DFT results

BaVO2H (space group P4/mmm) / BLYP / formation energy -2.14 eV per atom
Sr5Ti2N6 (space group C2/c) / r2SCAN+rVV10 / formation energy -1.32 eV per atom
ScTiN (space group P-6m2) / LDA / formation energy -1.44 eV per atom
Y4PtGa3 (space group Pmm2) / r²SCAN / formation energy -0.87 eV per atom
YScRh (space group P21/m) / r²SCAN / formation energy -0.65 eV per atom
TaIrCuAl (space group F-43m) / r²SCAN / formation energy -0.55 eV per atom
Sr2Pd4CuGe3 (space group P-4m2) / r²SCAN / formation energy -0.64 eV per atom
MgNi4Al8 (space group I4/mmm) / r²SCAN / formation energy -0.46 eV per atom
BeOsSi (space group I4mm) / TM / formation energy -0.57 eV per atom
CaSiO3 (space group Cmcm) / HSE / formation energy -2.81 eV per atom [experiment: CaSiO3 (P-1): formation enthalpy = -1635 kJ/mol (298 K, Kubaschewski's thermochemical tables)]
Pt2NiAl4 (space group R-3m) / LDA (remark: doubtful: it includes the strain energy of another functional's geometry) / formation energy -0.91 eV per atom
RbFe3P3O8F6 (space group C2/c) / r2SCAN+U / formation energy -2.51 eV per atom